Simulation summary

r2SCAN shifted to the HSE06 gap gives LaCeCu2O2Se2 (P4mm) a RI (long-wavelength limit) of 2.41, a high-frequency dielectric constant of 5.81, a n(589 nm) of 2.51, a birefringence Δn at long wavelengths of 0.081, a birefringence at 589 nm of 0.098 and an optical absorption edge at 1 μm⁻¹ (direct transitions only) of 2.97 eV.
r2SCAN+rVV10 predicts that ordered Ba0.5Sr0.5S (R-3m) (calculated at 600 K) has a phonon thermal conductivity in the a direction inside one 100 nm grain of 2.1 W m-1 K-1, a b-axis κph within one 100 nm crystallite of 2.1 W m-1 K-1 and a grain-interior phonon thermal conductivity parallel to c at 100 nm grain size of 1.9 W m-1 K-1.
DFT-r2SCAN predicts that ordered LiCu2Ge0.25Si0.75 (Pm-3m) has a shear modulus of elasticity of 59 GPa and an E of 150 GPa.
r2SCAN+rVV10 with HSE06 band edges predicts that As vacancy in Mg2Sn2As3P (C2) (site 2a at 0 0.26 0) has a free-to-bound emission linewidth at 300 K (hole capture in charge state -1) of 0.27 eV.
DFT-PBEsol predicts that AgGeSiAs2P (P1) has an As–neighbour distance averaged over the 4 closest atoms of 2.457 Å.
DFT-r2SCAN predicts that Ca3UP4 (P2/c) has a splitting of the top two valence bands of 0.00 eV.
MACE-MPA-0 (machine-learned potential) predicts that Na4SiGeO6 (Cm) (2 + 2 superlattice) has a ΔEf of -2.21 eV atom⁻¹.
r2SCAN+rVV10 shifted to the HSE06 gap predicts that Rb3K4O2I3 (Immm) has a RI (long-wavelength limit) of 1.71, a high-frequency dielectric constant of 2.94, a n(589 nm) of 1.79, a birefringence Δn at long wavelengths of 0.018, a birefringence at 589 nm of 0.057 and an optical absorption edge at 1 μm⁻¹ (direct transitions only) of 2.42 eV.
DFT-r2SCAN predicts that HfZrIn (I4mm) has an intrinsic resistivity at 300 K of 44.6 μΩ·cm.
DFT-r2SCAN predicts that the interchange of one Au atom and one Mn atom in Ti5Mn4Au (P4/mmm) (charge: 0) has a formation energy of a close antisite pair of 0.29 eV.
DFT-r2SCAN predicts that V15Au (Pmmm) has a nearest-neighbour V–V distance of 2.32 Å and a first-neighbor distance r(V–Au) of 2.68 Å.
DFT-r2SCAN gives V7Al (R-3m) a magnetic moment of 0.08 μB/atom.
DFT-PBEsol predicts that CsLiSe (P-6m2) has a wavenumber of the lowest-lying optical phonon at the Brillouin zone centre (negative if imaginary) of 74.91 cm-1, an average electronic part of the relative permittivity of 4.289, a direction-averaged lattice contribution to the thermal conductivity at 300 K of 1.756 W m-1 K-1, a lattice thermal conductivity perpendicular to the c axis at 300 K of 1.966 W m-1 K-1, a κL,c(300 K) of 1.337 W m-1 K-1 and an isotropic average of the lattice thermal conductivity tensor at 300 K in the absence of isotopic disorder of 1.782 W m-1 K-1.
DFT-PBEsol predicts that SrLaZnNbO6 (P1) has a bulk modulus of 151 GPa.
DFT-r2SCAN predicts that ordered Ti2In0.5Al0.5 (C2/m) has a ΔEf of -0.25 eV atom⁻¹.
DFT-HSE06 predicts that Ba2SrV2O8 (R-3m) (remark: doubtful: the cell and its end members may not have kept one structure) has an energy relative to the composition-weighted average of Ba3V2O8 and Sr3V2O8 in their R-3m forms of 13.61 meV per atom.
DFT-r2SCAN gives Sr2InAlS5 (Cmc21) a density of states effective mass for electrons of 0.43 m_0, an effective density of states at the conduction band edge at 300 K of 7.1e+18 cm^-3, an E_CB2 − E_CB1 of 0.26 eV, a hole effective mass mh* of 2.5 m_0, a hole DOS mass mdh of 2.8 m_0 and a valence-band effective DOS at 300 K of 1.2e+20 cm^-3.
DFT-r2SCAN predicts that RbNiUS3 (Cmcm) has a first-neighbor distance r(Ni–S) of 2.27 Å, a first-neighbor distance r(U–S) of 2.67 Å and a first-neighbor distance r(Rb–S) of 3.37 Å.
DFT-r2SCAN gives La3AuSnS7 (P63) a ΔEf of -1.75 eV atom⁻¹.
DFT-r2SCAN gives Cs2ZnH4 (Pnma) a first-neighbor distance r(Zn–H) of 1.65 Å and a first-neighbor distance r(Cs–H) of 3.09 Å.
DFT-r2SCAN gives B8P6SbAs (Amm2) (-3.6% uniaxial strain along [001]) an atomic volume of 12.3 A^3/atom.
DFT-r2SCAN gives Sr3In2Ge2 (Immm) an electron occupation of the 4p subshell per germanium atom of 3.7 and a germanium 4p band centre (filled states only, Fermi level at zero) of -1.89 eV.
r2SCAN+U+rVV10 predicts that a (3 0 -1)-oriented surface of Cu2O (red copper oxide) (P21/m) has an E_surf of 0.99 J/m2.
SOGGA predicts that LaAgMgGa4 (P4/mmm) (remark: without LO-TO splitting) has a top zone-centre optical mode of 241 cm-1.
DFT-HSE06 predicts that BaLuCuFeO5 (P4mm) has a calculated minimum direct band gap of 3.42 eV.
DFT-r2SCAN gives FrIn(SeO4)2 (P-3) a calculated bandgap of 3.76 eV.
optB88-vdW gives Ba2CuP2 (Cmc21) a calculated bandgap of 0.00 eV.
DFT-HSE06 predicts that Sr2CdAsSb (Cmc21) (+1.5% isotropic strain within the (010) plane) has a longest Cd–neighbour distance in the first coordination sphere of 3.016 Å and a perpendicular strain ε⊥ along the (010) normal of -1.054 %.
GFN1-xTB (tight binding) gives NbS (niobium(II) sulfide) (Fm-3m) an atomic volume of 17.7 A^3/atom. When NbS (P-6m2) is measured, the volume is 15.55 Å³/atom (diffraction).
r2SCAN+rVV10 with HSE06 band edges gives a film of zinc telluride (110) on SrCaSi(100) a VBM of ZnTe relative to SrCaSi of -0.516 eV and a CBM of ZnTe relative to SrCaSi of 0.676 eV.
r2SCAN+rVV10 gives ZrF (R-3m) a mean imaginary part of the interband dielectric function from 800 to 2500 nm of 7.7.
r2SCAN + spin-orbit coupling predicts that NaAgC2 (P4/mmm) has a valence-band spin-splitting energy of 0.00 meV, a valence-band spin-splitting strength αv of 0.00 eV Å, an energy separation of the spin-split conduction bands of 0.00 meV and a spin-splitting coefficient α for conduction electrons of 0.00 eV Å.